Calculated properties

Crystal; Space group; Case; observed; Functional; Remark; Result
Ba2CaS3; Immm, No. 71; -; -; GGA-PBEsol; doubtful; CBM effective mass 0.42 m0
TlC3H2S; P-1, No. 2; -; volume = 14.46 Å³/atom (298 K, diffraction); r²SCAN; -; V/N 14.8 Å3/atom
monoclinic O2Zr; -; Hf-Si pair (Hf(Zr)–Si(Zr)); -; PBE0; "some electrons of Hf_Zr–Si_Zr(-2) may be the host's own; some electrons of Si_Zr(-2) may be the host's own"; pair binding energy for Hf(Zr) (q = 0) + Si(Zr) (q = -2) ⇌ (Hf(Zr)-Si(Zr)) (q = -2) (positive means attraction) 0.02 eV
AlNiTi2; I4/mmm, No. 139; -; -; r²SCAN; -; "real relative permittivity (n² − k²) at 633 nm 3.5; imaginary part of the dielectric function at 633 nm 18"
CaHAsO4·H2O; Pbcn, No. 60; -; volume = 11.07 Å³/atom (diffraction); r²SCAN+rVV10; -; V/N 10.7 Å3/atom
Ba6S2SeTe3; C2/m, No. 12; S-site vacancy (V(S)); -; r²SCAN+rVV10 with HSE06 band edges; further charges may be stable; "zero-phonon line (ZPL) for electron capture at q = +2 1.30 eV; Franck-Condon shift d_FC for capture of an electron by a center of charge +2 0.39 eV; mean phonon energy of the q → q − 1 electron-capture transition with q = +2 13 meV; lower limit of the Huang-Rhys parameter for electron capture at q = +2 30.5; classical barrier for nonradiative electron capture in the +2 charge state 0.52 eV; vertical emission energy for radiative electron capture by the +2 state 0.90 eV"
Au4HfSn4Zr2; I-42m, No. 121; -; -; r²SCAN; -; "elastic stiffness C11 146 GPa; elastic stiffness C12 86.6 GPa; elastic stiffness C13 82.3 GPa; elastic stiffness C33 141 GPa; elastic stiffness C44 51.3 GPa; elastic stiffness C66 56.4 GPa"
Ba2O7Si2Zn; C2/c, No. 15; Al substitutional on Si (Al(Si)); -; r²SCAN with HSE06 band edges; further charges may be stable; "(-1/0) charge transition level above the VBM 1.60 eV; (-1/0) charge transition level below the CBM 4.32 eV"
Au2CaGe2Sr; P-3m1, No. 164; -; -; r²SCAN; -; "magnitude of m_s(Ge) with SOC 0.14 μ_B; net spin moment with SOC 0.97 μB per formula unit"
Se2SnZn; I-42d, No. 122; -; -; PBEsol0; -; calculated lowest direct bandgap 1.979 eV
F6InTi; R-3, No. 148; -; -; GGA-PBEsol; -; "second-order elastic constant C13 21.12 GPa; second-order elastic constant C33 69.74 GPa; second-order elastic constant C44 36.56 GPa; largest single-site spin moment (m_max) 0.682 μ_B; Poisson's ratio (Voigt–Reuss–Hill average) 0.098; polycrystalline longitudinal sound velocity 3.529 km s⁻¹"
RbLa2Cl6; C2/c; -; -; r²SCAN+rVV10; -; "orbital-resolved DOS at E_F for La 5d (eV⁻¹ per La atom) 0.23; orbital-resolved DOS at E_F for La 4f (eV⁻¹ per La atom) 0.23; orbital-resolved DOS at E_F for Cl 3p (eV⁻¹ per Cl atom) 0.008"
Ag2Au4Pt3 (130); C2/m, No. 12; -; -; r²SCAN+rVV10; -; vacuum work function 5.04 eV
ZrCr6Ge6; P6/mmm; -0.75% uniaxial strain along [0001]; -; r²SCAN; -; average Poisson strain 0.159 %
BaSr2Zn4; Immm, No. 71; -; -; r²SCAN; -; minimum eigenvalue of the electron-phonon resistivity tensor ρ_e-ph at room temperature 43.38 uOhm cm
Bi8Cu3La4; P-4m2, No. 115; -; -; r²SCAN+rVV10; -; "ħω_p 4.21 eV; RMS Fermi velocity 7.26 ×10⁵ m/s; ρ_0λ product 23.6 ×10⁻¹⁶ Ω m²; smallest principal plasma frequency 1.26 eV; Drude plasma energy (maximum over directions) 5.08 eV; ρλ along the most favorable axis 16.5 ×10⁻¹⁶ Ω m²"
AgCaIn3; I4mm, No. 107; -; -; r²SCAN; metallic, and in good metals electrons carry most of the heat; "bulk modulus divided by modulus of rigidity 2.23; longitudinal wave velocity 3.62 km s⁻¹; transverse elastic wave velocity v_t 1.92 km s⁻¹; mean sound speed 2.14 km s⁻¹; Θ_D 217 K; lower limit of lattice thermal conductivity 0.48 W m-1 K-1"
P3RbZn4; P4/mmm, No. 123; -; -; r²SCAN; -; "rms displacement of Rb along c at 298 K 0.154 Å; √⟨u_⊥c²⟩ of Rb at 298 K 0.151 Å; rms displacement of Zn along c at 298 K 0.137 Å; √⟨u_⊥c²⟩ of Zn at 298 K 0.111 Å; rms displacement of P along c at 298 K 0.106 Å; √⟨u_⊥c²⟩ of P at 298 K 0.099 Å"
AuF4K; I4/mcm, No. 140; -; -; r²SCAN; -; ΔH_f -1.97 eV per atom
CuRh2Sb; Fm-3m, No. 225; -; -; r²SCAN+rVV10; the magnetic order is undecided; total magnetic moment per atom 0.05 μB per atom
As4Ca3Cu2Mg2; P-3m1, No. 164; -; -; r²SCAN; -; "modulus of rigidity (G) 44.8 GPa; Young modulus 109 GPa; transverse contraction ratio 0.21; ρ 4.23 g/cm3; K 61.2 GPa; universal anisotropy factor A_U 0.16"
Bi8INi8S; P4, No. 75; -; -; r²SCAN; -; "interband imaginary permittivity ε″ at 0.5 eV 26; interband imaginary permittivity ε″ at 0.75 eV 17; interband imaginary permittivity ε″ at 1 eV 16; interband imaginary permittivity ε″ at 1.25 eV 12; interband imaginary permittivity ε″ at 1.5 eV 15; interband imaginary permittivity ε″ at 2 eV 17"
CaCo5; P6/mmm, No. 191; -; -; SevenNet-l3i5 (machine-learned potential); -; V/N 14.0 Å3/atom
As2In4PSb; P-42m, No. 111; -; -; r²SCAN; -; total magnetic moment per atom 0.00 μB per atom
Ca24O31SSn4; P4mm, No. 99; -; -; r²SCANh; -; "calculated band gap with SOC 4.17 eV; ρ 3.74 g/cm3; energy relative to competing phases 34 meV atom⁻¹"
CoMg30O32Ti; P4/mmm, No. 123; -; -; r²SCAN+U; -; V/N 9.4 Å3/atom
Al2GaN3; Cm, No. 8; N self-interstitial (N(i)); -; r²SCAN with HSE06 band edges; further charges may be stable; "zero-phonon line (ZPL) for electron capture at q = 0 1.61 eV; Franck-Condon shift d_FC for capture of an electron by a center of charge 0 1.00 eV; mean phonon energy of the q → q − 1 electron-capture transition with q = 0 78 meV; lower limit of the Huang-Rhys parameter for electron capture at q = 0 12.8; classical barrier for nonradiative electron capture in the 0 charge state 0.09 eV"
CaGaGe (10-10); P63/mmc, No. 194; outermost layer a half-occupied layer of Ca, subsurface GaGe; -; r²SCAN; -; specific surface energy 1.01 J m-2
monoclinic Ga2O3; -; -; -; HSEsol; -; "second-order elastic constant C33 372 GPa; second-order elastic constant C44 57.9 GPa; second-order elastic constant C66 102 GPa"
CeCmCl5; P21/m, No. 11; -; -; r²SCAN+U; -; "Cm 5f PDOS per atom integrated over occupied states 7.1; centre of the filled Cm 5f band with respect to the valence band maximum -4.53 eV; n(Cl 3p) per atom summed over filled states 5.4; centre of gravity of the occupied Cl 3p states with respect to the top of the valence band -5.14 eV"
MgGa2GeN4; I-42m; -; -; a hybrid's calculation of manganese's light (HSE06 ΔSCF on r²SCAN+U's structure, scaled to measurement); -; Mn²⁺ emission energy 2.014 eV
AlNiS4Sc; P4122, No. 91; -; -; r²SCAN+rVV10; -; "ρ 3.29 g/cm3; energy relative to competing phases 29 meV atom⁻¹; E_coh 4.95 eV per atom"